How well do first-principles methods describe perovskite YVO3 (Pnma)?

Band gap
- calculated, r²SCAN: 0.26 eV
- calculated, PBEsol+DMFT: 0.76 eV
- calculated, r²SCAN+U: 1.41 eV
- calculated, GGA-PBE: 0.00 eV
- calculated, GGA-PBEsol: 0.00 eV
- calculated, HSEsol: 2.46 eV
- calculated, HSE12s: 3.29 eV
- calculated, HSE06: 2.36 eV
- calculated, r²SCANh: 1.64 eV
- calculated, r²SCAN+rVV10: 0.23 eV
- expt.: 1.7 eV (perovskite, single crystal, RIXS at O K edge)

Volume
- calculated, GGA-PBE: 11.33 Å³/atom
- calculated, PBE0: 11.19 Å³/atom
- calculated, HSE06: 11.19 Å³/atom
- calculated, r²SCAN: 11.22 Å³/atom
- calculated, HSEsol: 10.9 Å³/atom
- calculated, r²SCAN+rVV10: 11.13 Å³/atom
- calculated, PET-OMat-S (machine-learned potential): 11.66 Å³/atom
- calculated, r²SCANh: 11.18 Å³/atom
- calculated, r²SCAN+U: 11.29 Å³/atom
- calculated, GGA-PBEsol: 10.92 Å³/atom
- calculated, r²SCAN+U+rVV10: 11.2 Å³/atom
- expt.: 11.14 Å³/atom (diffraction)